crystal, space group, system, functional, result, experimental value
Ge (germanium), P4₃2₁2, "(100) biaxial strain, ε = -1.5%", GFN1-xTB (tight binding), atomic volume 22 Å3/atom, unstrained Ge (P43212): volume 20.45 Å³/atom (diffraction)
Pu2N2Te, I4/mmm, -, DFT (r2SCAN), volume-normalised absorption cross-section of a small spherical particle in water over 400–700 nm 13 μm²/μm³; volume-normalised absorption cross-section of a small spherical particle in water over 700–1350 nm 6.2 μm²/μm³, -
Sc₆GaAl, P-6m2, -, MACE-MPA-0 (machine-learned potential), atomic volume 21 Å3/atom, -
orthorhombic MoO₃ (100) on a monoclinic MgGeO₃ (110) substrate, -, -, r2SCAN+rVV10 with HSE06 band edges, valence-band offset (MoO₃ minus MgGeO₃) -1.67 eV; conduction-band offset (MoO₃ minus MgGeO₃) -3.05 eV, -
Ni₅AgGa₄, P4/mmm, -, DFT (r2SCAN), occupation n_4p per Ga atom 2.4; Ga 4p-band center vs. EF (occupied states) -4.71 eV, -
Sc₂HfTaC₄, P2/m, -, DFT (r2SCAN), average Sc Bader charge 1.73 e; average Hf Bader charge 2.05 e; average Ta Bader charge 2.09 e; average C Bader charge -1.90 e, -
C₁₁H₁₇NO₅, P2₁, -, r2SCAN+rVV10 shifted to the HSE06 gap, "energy at which direct absorption first reaches 1 per micrometre 5.15 eV; theoretical blueshift of the absorption onset from the bandgap 0.03 eV; energy at which direct absorption first reaches 10 per micrometre 7.50 eV; α at 589 nm (direct transitions only) 0.00 per μm; ideal solar cell efficiency η (thickness L = 0.5 μm, direct absorption) 0.0 %", -
Y₂Mg₂In, Cmmm, -, DFT (r2SCAN), Mg–Mg nearest-neighbor distance 2.89 Å; Mg–In nearest-neighbor distance 3.06 Å; Y–Mg nearest-neighbor distance 3.32 Å, -
Ti₆RuBi₂, P-62m, Mössbauer hyperfine parameters of 99Ru, DFT (r2SCAN), Ru isomer shift δ (vs. Ru metal) 0.41 mm/s; Ru quadrupole coupling constant 1.23 mm/s; electric field gradient Vzz at Ru 15.8 ×10²¹ V/m²; quadrupole asymmetry parameter for ruthenium 0.01, -
BaCa₃Pd, Pm-3m, -, DFT (r2SCAN), atomic volume 39 Å3/atom, -
ScZnAlO₄, R3m, "uniaxial [0001] strain of +2.4%, laterally clamped", DD-RSH-CAM, theoretical minimum vertical band gap 6.405 eV, -
CdGa₄Sb₄S, R3m, -, MACE-MPA-0 (machine-learned potential), incompressibility 48 GPa, -